DFT results

| Formula | Symmetry | Functional | Remark | Polycrystalline P-wave velocity [km s⁻¹] | Transverse elastic wave velocity in the polycrystal [km s⁻¹] | Debye characteristic temperature from elastic data [K] | observed |
|---|---|---|---|---|---|---|---|
| simple cubic antimony | - | MACE-MPA-0 (machine-learned potential) | - | 3.418 | 1.895 | 202.3 | Sb (R-3m): longitudinal speed of sound 3420 m/s, Debye temperature 220 K (compiled low-temperature limit); Sb (α-As type, R-3m): transverse speed of sound 1800 m/s, or 1.8 km/s |
| TaFe4Au | F-43m | DFT (r2SCAN) | doubtful | 4.429 | 2.199 | 309.0 | - |
| Ti2Co3Pt3 | R-3m | DFT (PBEsol) | - | 5.500 | 3.085 | 432.7 | - |
| Ru4Co2PtNi | Amm2 | DFT (PBEsol) | - | 5.954 | 3.129 | 448.9 | - |